Simulation summary

According to LDA (VWN), tetragonal TaIr2Ni (P4/mmm, No. 123) has a density of states within about 0.2 eV of the Fermi level of 0.787 states/eV per atom and a mean Fermi velocity of 2.975 10⁵ m/s.

At the DFT-r2SCAN level, the orthorhombic TaMn2Fe6 (110) surface (Imm2, No. 44) shows a surface energy of 2.42 J/m2.

According to r2SCAN+rVV10, amorphous Al0.55Hf0.35Si0.1O1.725 (remark: a learned potential made the glass) has a harmonic heat capacity (500 K) of 0.535 J/(g K) and a harmonic heat capacity (600 K) of 0.560 J/(g K).

According to r2SCAN+rVV10, orthorhombic Ba6TeS4 (Cmcm, No. 63) (calculated at 300 K) (remark: metallic, and in good metals electrons carry most of the heat; the lattice part leaves out scattering by electrons, so may be too high) has a lattice thermal conductivity within one 100 nm grain (a) of 2.5 W/(m K), a lattice thermal conductivity within one 100 nm grain (b) of 1.1 W/(m K) and a lattice thermal conductivity within one 100 nm grain (c) of 0.84 W/(m K).

At the DFT-r2SCAN level, tetragonal Sr2TiPd3As4 (P-4m2, No. 115) shows a states at the Fermi level per eV per atom of its element (Sr 4d) of 0.17, a states at the Fermi level per eV per atom of its element (Ti 3d) of 1.70, a states at the Fermi level per eV per atom of its element (Pd 4d) of 0.16, a states at the Fermi level per eV per atom of its element (As 4s) of 0.024 and a states at the Fermi level per eV per atom of its element (As 4p) of 0.18.

At the DFT-r2SCAN level, the monoclinic Ba2LaTaO6 (11-1) surface (C2/m, No. 12) (O termination above LaTaO2, from the bulk band edges) shows a surface electron affinity of 1.14 eV.

At the DFT-r2SCAN level, the orthorhombic RhSe2 (101) surface (Pnma, No. 62) shows a work function of 5.32 eV.

According to DFT-PBEsol, Pt has an elastic constant C44 of 78.57 GPa, a Poisson's ratio (Hill average) of 0.394, a longitudinal speed of sound in a polycrystal of 4.201 km/s, a transverse speed of sound in a polycrystal of 1.756 km/s and an elastic Debye temperature of 240.0 K. Experimentally, it has a C44 of 76.5 GPa (single crystal, 300 K), a Poisson's ratio of 0.38 (polycrystal, 295 K), a longitudinal speed of sound of 4.15 km/s, a transverse speed of sound of 1.72 km/s and a Debye temperature of 220 K (calorimetric, from heat capacity at moderate temperatures).

According to r2SCAN+rVV10, trigonal Cs2LiRhCl6 (P-3m1, No. 164) has a quadrupole coupling size (Li) of 0.035 MHz, a highest NQR line (Li) of 0.018 MHz, a field gradient Vzz (Rh) of 0.39 ×10²¹ V/m², a field gradient's asymmetry (Rh) of 0.00, a field gradient Vzz (Cl) of 18.5 ×10²¹ V/m² and a field gradient's asymmetry (Cl) of 0.13.

According to r2SCAN+U+rVV10, triclinic Rb2InTiI6 (P-1, No. 2) has a quadrupole coupling size (In) of 25.1 MHz, a highest NQR line (In) of 3.89 MHz, a field gradient Vzz (Ti) of 7.51 ×10²¹ V/m², a field gradient's asymmetry (Ti) of 0.17, a quadrupole coupling size (Ti) of 44.9 MHz and a highest NQR line (Ti) of 9.58 MHz.

At the r2SCAN with HSE06 band edges level, the point defect Cl_O in rhombohedral DyOF (at the chemical potential limit most favorable to the defect) shows a formation energy with Fermi level at valence band top (charge +1) of -2.51 eV and a formation energy with Fermi level at valence band top (charge -1) of 8.89 eV.

At the DFT-r2SCAN level, tetragonal V3Fe2 (P4/mmm, No. 123) shows a mean interband ε2 from 800 to 2500 nm of 43.